Experiment gives MoSi2 (I4/mmm) a formation enthalpy of -130 kJ/mol. r2SCAN predicts that α-MoSi2 (space group I4/mmm) has an E_f of -0.5 eV atom⁻¹.
r2SCAN gives In3AuMg4 (space group P4/mmm) an elastic stiffness C11 of 66.9 GPa, an elastic stiffness C12 of 39.9 GPa, an elastic stiffness C13 of 50.1 GPa, an elastic stiffness C33 of 57.2 GPa, an elastic stiffness C44 of 16.9 GPa and an elastic stiffness C66 of 28.7 GPa.
r2SCAN gives a neutral Zn vacancy in VRu2Zn (space group P4/mmm) (32-atom cell) an average nearest-neighbor outward relaxation at the defect site of -0.036 Å and a maximum host-atom displacement of 0.036 Å.
r2SCAN+U gives Mg6ZnFeO8 (space group Cmmm) an elastic stiffness C11 of 344 GPa, an elastic stiffness C12 of 65.9 GPa, an elastic stiffness C13 of 105 GPa, an elastic stiffness C22 of 347 GPa, an elastic stiffness C23 of 107 GPa and an elastic stiffness C33 of 297 GPa.
r2SCAN predicts that CrMoB (space group Pmma) has a ρλ along the worst axis of 23.8 ×10⁻¹⁶ Ω m² and a degree of transport spin polarisation of 6 %.
r2SCAN with HSE06 band edges gives Bi vacancy in Bi2Ti4O11 (space group C2/c) (in the growth that favours it most) a formation energy for EF in the middle of the band gap of 1.92 eV.
r2SCAN gives ZnGaAsS (space group R3m) (at 600 K) a phonon frequency at which cumulative κ_lat reaches 50% of the total of 51 cm^-1 and a phonon frequency at which cumulative κ_lat reaches 90% of the total of 105 cm^-1.
r2SCAN predicts that Cd2CaK3F9 (space group P-3m1) has an E_f of -3.0 eV atom⁻¹.
r2SCAN+D4 gives ThSrCl6 (space group R-3) a wavenumber of the lowest-lying optical phonon at the Brillouin zone centre (negative if imaginary) of 50.35 cm^-1, an average ε∞ of 2.819, a long-wavelength refractive index n∞ averaged over polarisation directions of 1.679 and a ne − no of 0.005.
HSE06 + spin-orbit coupling gives the interface of GaAs with Al0.4375In0.5625P on Al0.8125Ga0.1875As(001) a ΔEc (second layer relative to the first layer) of 0.227 eV, a ΔEv (first layer relative to the second layer) of 0.696 eV, a theoretical Eg(first layer) of 1.276 eV and a theoretical Eg(second layer) of 2.199 eV.
vdW-DF-C09 predicts that AlSbO3 (space group R3m) has an E_f of -2.2 eV atom⁻¹.
r2SCAN predicts that ZnPtNb (space group Immm) has a bare plasma frequency ωpl of 4.27 eV, a root-mean-square Fermi velocity of 5.72 ×10⁵ m/s, a ρ0 × λ of 16.5 ×10⁻¹⁶ Ω m², a lowest free-carrier plasma energy of 3.07 eV, a Drude plasma energy (maximum over directions) of 5.93 eV and a ρ × λ (best axis) of 9.34 ×10⁻¹⁶ Ω m².
In experiments on MgCu2SiS4 (Pmn21), a = 7.563, b = 6.448, c = 6.179 Å (single crystal, single-crystal X-ray diffraction, on the paper's own axes). r2SCAN+D4 predicts that wurtzite-stannite MgCu2SiS4 has an a-axis lattice constant of 7.513 Å, a cell parameter along the b axis of 6.378 Å and a unit cell dimension c of 6.148 Å.
r2SCAN and r2SCAN+rVV10 predicts that Mo2SeS3 (space group P-6m2) has a n (E ⊥ c) of 3.893 and a n (E ∥ c) of 2.463.
r2SCAN predicts that a dilute Al impurity in MoTiN2 (space group Pmmn) has a N-site substitutional solution enthalpy of Al of 7.38 eV, a heat of solution of aluminum on the nitrogen sublattice at the solubility limit of 9.55 eV and a ΔV per Al-for-N substitution of 12.6 Å^3.
r2SCAN gives In5NbTi6 (space group Cmmm) an E_f of -0.2 eV atom⁻¹.
r2SCAN gives Ti2CoAl8 (space group P4/mmm) a ρ of 3.67 g/cm3, an E_hull (compound itself excluded from the hull) of 20 meV per atom, an E_coh per atom of 4.31 eV atom⁻¹ and a N(EF) of 0.37 per eV per atom.
CAM-B3LYP gives Zn4O3S (space group I-42m) a theoretical Eg^dir of 5.269 eV.
r2SCAN gives Bi2AgSbO6 (space group R3) a conduction-band effective mass of 1.80 mₑ.
PBEsol predicts that LiInK2TeSe (space group I212121) (on the lattice of K2NaLiTeSe) has a wavenumber of the lowest-lying optical phonon at the Brillouin zone centre (negative if imaginary) of -91.58 cm^-1.
Measurements on Ir0.5Pt0.5 (fcc solid solution, Fm-3m) find a bulk modulus of 321 GPa (300 K, synchrotron XRD in diamond anvil cell). r2SCAN gives PtIr (space group R-3m) an incompressibility of 316 GPa.
HSE06 predicts that SnGa2ZnAs4 (space group I-42m) has a net magnetization of 0.0 μ_B/atom.
HSE06 + spin-orbit coupling predicts that electrons in YNbN2 (space group P63/mmc) has a thermoelectric power (TEP) at 300 K with doping of 1e+18 per cubic centimetre of -468 μV K⁻¹, a thermoelectric power (TEP) at 300 K with doping of 1e+19 per cubic centimetre of -273 μV K⁻¹, a thermoelectric power (TEP) at 300 K with doping of 1e+20 per cubic centimetre of -106 μV K⁻¹ and a thermoelectric power (TEP) at 300 K with doping of 1e+21 per cubic centimetre of -31 μV K⁻¹.
SevenNet-0 (machine-learned potential) predicts that LuNbS4 (space group C2/c) (remark: without LO-TO splitting) has a highest Γ-point phonon frequency of 425 cm^-1.